Bulk modulus: calculated and measured

Ho2Ti2O7 (Fd-3m)
- calculated, r2SCAN: 210 GPa
- calculated, r2SCAN+U: 209 GPa
- lab: 213 GPa (high-pressure X-ray diffraction)
- lab: 193.5 GPa (single crystal, resonant ultrasound spectroscopy)

Ta5N6 (P63/mcm)
- calculated, PBEsol: 313 GPa
- calculated, r2SCAN: 309 GPa
- calculated, HSE06: 321 GPa
- lab: 287 GPa (powder, synchrotron XRD in a diamond anvil cell to 41 GPa)

trigonal Se
- calculated, PET-OMat-S (machine-learned potential): 8.4 GPa
- calculated, PBE: 9.65 GPa
- calculated, PET-OMat-S+D3(BJ) (machine-learned potential): 25.08 GPa
- lab: 8.3 GPa (298 K)
- lab: 14.9 GPa (single crystal, high-pressure single-crystal X-ray diffraction)
- lab: 9.1 GPa (hexagonal, 298 K)
- lab: 7.9 GPa (hexagonal, piston displacement)

defect chalcopyrite CdGa2Se4
- calculated, r2SCAN: 38 GPa
- calculated, PBE: 31.72 GPa
- calculated, PET-OMAD-S (machine-learned potential): 35.41 GPa
- lab: 42 GPa (defect chalcopyrite, high-pressure X-ray diffraction)
- lab: 41.5 GPa (experimental value quoted from Grzechnik et al.)

rhombohedral BiI3 (R-3)
- calculated, r2SCAN+D3(BJ): 10.76 GPa
- calculated, r2SCAN+rVV10: 12 GPa
- calculated, HSE06+D3(BJ): 15.04 GPa
- lab: 14 GPa (trigonal layered R-3, synchrotron XRD in diamond anvil cell)
- lab: 11.7 GPa (trigonal BiI3-type (hR24), high-pressure powder XRD)

P (Pm-3m)
- calculated, LDA: 124.3 GPa
- calculated, r2SCAN+D3(BJ): 128.7 GPa
- calculated, HSE06+D3(BJ): 158.6 GPa
- lab: 70.7 GPa (6-coordinate, high-pressure phase)
- lab: 95 GPa (simple cubic, powder, high-pressure phase, extrapolated to zero pressure, diamond anvil XRD)

sillenite Bi12GeO20
- calculated, HSE06: 56.9 GPa
- calculated, r2SCAN: 62 GPa
- calculated, PBE0: 58 GPa
- lab: 63.3 GPa
- lab: 63 GPa (powder, synchrotron X-ray diffraction under pressure)

bct In
- calculated, r2SCAN: 41.7 GPa
- calculated, PBE: 35.35 GPa
- calculated, LDA: 48.5 GPa
- lab: 41.1 GPa (tetragonal, 298 K)
- lab: 39.6 GPa (isothermal)
- lab: 42 GPa
- lab: 39.3 GPa (298 K)

hexagonal MnNiGa
- calculated, r2SCAN: 139 GPa
- lab: 93.7 GPa (hexagonal, low-pressure, 300 K, synchrotron powder XRD in diamond anvil cell)

spinel MgCr2O4
- calculated, HSE06: 191.2 GPa
- calculated, r2SCAN: 188 GPa
- calculated, PBEsol: 183 GPa
- lab: 189 GPa (spinel)
- lab: 182.5 GPa (normal spinel, literature compression study)
- lab: 198.2 GPa (powder, synchrotron XRD in diamond-anvil cell to 10 GPa)

fayalite (Fe2SiO4)
- calculated, r2SCANh: 144 GPa
- calculated, r2SCAN: 140 GPa
- calculated, PBE0: 137 GPa
- lab: 137.9 GPa (fayalite)

Magnéli phase V3O5 (P2/c)
- calculated, r2SCAN+U+rVV10: 215 GPa
- calculated, r2SCAN+U: 210 GPa
- calculated, HSE06: 215.4 GPa
- lab: 269 GPa (single crystal, isothermal, linear PV fit, diamond anvil cell XRD)

LiNO3 (R-3c)
- calculated, LDA: 57.11 GPa
- calculated, HSE06: 41 GPa
- calculated, PBEsol: 43.81 GPa
- lab: 40 GPa

SrSiO3 (Pm-3m)
- calculated, AFQMC: 226.4 GPa
- calculated, AFQMC on the volume (with the RPA's size correction): 219.7 GPa
- calculated, r2SCAN: 229 GPa
- lab: 211 GPa (diamond-anvil cell P-V data)

Ba(N3)2 (P21/m)
- calculated, r2SCAN+rVV10: 42 GPa
- calculated, PBEsol: 38.93 GPa
- calculated, r2SCAN: 39 GPa
- lab: 42 GPa

U3As4 (I-43d)
- calculated, PET-OMat-S (machine-learned potential): 96.83 GPa
- lab: 121 GPa